Values from experiment

## LiCaFeF6 (P-31c, Z = 2, powder X-ray diffraction)
Lab-measured results
conventional cell volume: 222.3 Å³, or 12.35 Å³ per atom

## CdTe (zincblende, F-43m, 8 atoms per cell, 300 K)
Lab-measured results
conventional cell volume: 272.1 Å³, or 34.01 Å³ per atom

## CdLu2S4 (spinel, Fd-3m, 56 atoms per cell)
Lab-measured results
conventional cell volume: 1347 Å³, or 24.06 Å³ per atom

## Cr2Ta (C15 Cu2Mg type, Fd-3m, Z = 8, low-temperature phase)
Lab-measured results
conventional cell volume: 337.3 Å³, or 14.05 Å³ per atom

## ZrRu2 (C14, P63/mmc, Z = 4)
Lab-measured results
conventional cell volume: 194.7 Å³, or 16.23 Å³ per atom

## C4NF2 (P212121, 56 atoms per cell, 100 K, diffraction)
Lab-measured results
conventional cell volume: 743.4 Å³, or 13.27 Å³ per atom

## Rb7NbAs4 (Pmn21, Z = 2, diffraction)
Lab-measured results
conventional cell volume: 868.3 Å³, or 36.18 Å³ per atom

## GdCuSn (P63mc, Z = 2, polycrystal, 295 K, powder X-ray diffraction)
Lab-measured results
conventional cell volume: 131.2 Å³, or 21.87 Å³ per atom

## BaGd2ZnO5 (orthorhombic green phase (BaY2CuO5 type), Pnma, Z = 4, (Pbnm setting, x-ray powder Rietveld refinement)
Lab-measured results
conventional cell volume: 516.3 Å³, or 14.34 Å³ per atom

## ZrTe (P63/mmc, 4 atoms per cell, diffraction)
Lab-measured results
conventional cell volume: 90.99 Å³, or 22.75 Å³ per atom

## Mg3Cd (D0_19, P63/mmc, 8 atoms per cell)
Lab-measured results
conventional cell volume: 175.2 Å³, or 21.90 Å³ per atom

## Hg3Te2Br2 (cubic, I213, Z = 4)
Lab-measured results
conventional cell volume: 868.3 Å³, or 31.01 Å³ per atom

## TlCo2Se2 (I4/mmm, 10 atoms per cell, diffraction)
Lab-measured results
conventional cell volume: 197.3 Å³, or 19.73 Å³ per atom

## GdFeTeO6 (rosiaite-type superstructure, P-31c, Z = 2, powder XRD)
Lab-measured results
conventional cell volume: 227.7 Å³, or 12.65 Å³ per atom

## Ba2Zn2Fe12O22 (Y-type, R-3m, hexagonal axes, 114 atoms per cell)
Lab-measured results
conventional cell volume: 1304 Å³, or 11.44 Å³ per atom

## Nb4Ni2C (Fd-3m, Z = 16, powder)
Lab-measured results
conventional cell volume: 1577 Å³, or 14.08 Å³ per atom

## EuCuMo2O8 (Pbca, Z = 8, diffraction)
Lab-measured results
conventional cell volume: 1475 Å³, or 15.37 Å³ per atom

## Li3N (P6/mmm, 4 atoms per cell)
Lab-measured results
conventional cell volume: 45.24 Å³, or 11.31 Å³ per atom

## ZnSnO3 (R3c, hexagonal axes, Z = 6, powder)
Lab-measured results
conventional cell volume: 335.8 Å³, or 11.19 Å³ per atom

## NaNpH2O4 (P212121, 32 atoms per cell, 298 K, diffraction)
Lab-measured results
conventional cell volume: 366.5 Å³, or 11.45 Å³ per atom

## Co2B (I4/mcm, 12 atoms per cell, diffraction)
Lab-measured results
conventional cell volume: 105.6 Å³, or 8.80 Å³ per atom

## NdSiRu (P4/nmm, 6 atoms per cell, diffraction)
Lab-measured results
conventional cell volume: 119.9 Å³, or 19.98 Å³ per atom

## ThTeO (P4/nmm, 6 atoms per cell)
Lab-measured results
conventional cell volume: 127 Å³, or 21.17 Å³ per atom

## C11H7ClN4O (P-1, 48 atoms per cell, 120 K, diffraction)
Lab-measured results
conventional cell volume: 523.9 Å³, or 10.91 Å³ per atom

## Na2Se (Fm-3m, Z = 4, diffraction)
Lab-measured results
conventional cell volume: 315.7 Å³, or 26.31 Å³ per atom

## CoS2 (cattierite (pyrite type), Pa-3, 12 atoms per cell)
Lab-measured results
conventional cell volume: 169.9 Å³, or 14.16 Å³ per atom

## KZnF3 (E2_1 (perovskite type), Pm-3m, 5 atoms per cell)
Lab-measured results
conventional cell volume: 66.92 Å³, or 13.38 Å³ per atom

## Al6C3N2 (R-3m, hexagonal axes, Z = 3, diffraction)
Lab-measured results
conventional cell volume: 365.7 Å³, or 11.08 Å³ per atom

## KCu4AsS4 (P21, Z = 2, 293 K, diffraction)
Lab-measured results
conventional cell volume: 392.9 Å³, or 19.65 Å³ per atom

## Ca3SnN (Pm-3m, 5 atoms per cell, powder X-ray diffraction)
Lab-measured results
conventional cell volume: 121 Å³, or 24.20 Å³ per atom

## RbBSe3 (P21/c, 20 atoms per cell, diffraction)
Lab-measured results
conventional cell volume: 535.5 Å³, or 26.77 Å³ per atom

## LaH2 (cubic, Fm-3m, Z = 4, 0 K)
Lab-measured results
conventional cell volume: 181.6 Å³, or 15.13 Å³ per atom